Computed values

γ-trititanium pentaoxide / PBEsol / average volume per atom: 10.5 Å3/atom [measured: volume = 10.68 Å³/atom (300 K, diffraction)]
SrCuBe2F8 [C2/m] / r2SCAN shifted to the HSE06 gap / photon energy hν at the 1 per micron onset of direct absorption: 7.58 eV / theoretical offset of the absorption onset above the band gap: 2.78 eV / photon energy hν at the 10 per micron onset of direct absorption: 7.80 eV / linear absorption coefficient (direct transitions, 589 nm): 0.00 per μm / ideal solar cell efficiency for a 0.5 μm thick absorber with direct absorption only: 0.0 %
a-Si0.83P0.17O2.085 / r2SCAN+rVV10 (remark: a learned potential made the glass) / glass-limit thermal conductivity at 300 K from Cahill's formula: 1.0 W/(m·K) / high-temperature minimum thermal conductivity (Cahill model): 1.1 W/(m·K) / longitudinal wave velocity: 5.47 km/s / shear wave speed: 3.27 km/s
a-AlHfOxNy (Al:Hf = 55:45, O:N = 58:42) / r2SCAN+rVV10 (remark: a learned potential made the glass; this method failed its lab check; its conductivities tend to be low) / κ_AF at 100 K: 0.347 W/(m·K) / κ_AF at 150 K: 0.512 W/(m·K) / κ_AF at 200 K: 0.647 W/(m·K) / κ_AF at 250 K: 0.752 W/(m·K) / κ_AF at 400 K: 0.933 W/(m·K) / κ_AF at 500 K: 0.992 W/(m·K)
cotunnite hafnium(IV) oxide, holes in the valence band / r2SCAN + spin-orbit coupling / Seebeck coefficient at 900 K and a carrier concentration of 1e+18 cm⁻³: 831 μV K⁻¹ / Seebeck coefficient at 900 K and a carrier concentration of 1e+19 cm⁻³: 633 μV K⁻¹ / Seebeck coefficient at 900 K and a carrier concentration of 1e+20 cm⁻³: 435 μV K⁻¹ / Seebeck coefficient at 900 K and a carrier concentration of 1e+21 cm⁻³: 244 μV K⁻¹
Co5AlO8 [R-3m], at 600 K / r2SCAN+U / phonon frequency at which cumulative κ_lat reaches 50% of the total: 102 cm-1 / phonon frequency at which cumulative κ_lat reaches 90% of the total: 279 cm-1
PdPO4·H2O [#15] / r2SCAN / electron m* at 4° relative to [101]: 1.9 m0 / m_e* along b: 12 m0 / electron m* at 9° relative to [10−1]: 17 m0
Ba3Si3ON5Cl [Cc] / r2SCAN + spin-orbit coupling / spin splitting ΔE_VB: 0.00 meV / conduction-band spin splitting Δ_c: 0.00 meV
Zr3Rh4P4 [#71] / r2SCAN / reflectance at 450 nm: 50 % / reflectance at 550 nm: 50 % / reflectance at 633 nm: 50 % / reflectance at 650 nm: 49 %
Bi4Te3Se3 [R3m], temperature: 600, bands: hse06, doping: 19 / Boltzmann transport in two models of scattering (r2SCAN's bands fitted to HSE06's, with spin-orbit coupling) / two-signed thermoelectric power at T = 600 K: 0.0 μV K⁻¹
CuBi [Pmma] / r2SCAN+rVV10 / average volume per atom: 21.6 Å3/atom
InGaSSe2 [Cc] / r2SCAN / minimum distance from Ga to its nearest neighbors: 2.210 Å / distance from Ga to its farthest first-shell neighbor: 2.464 Å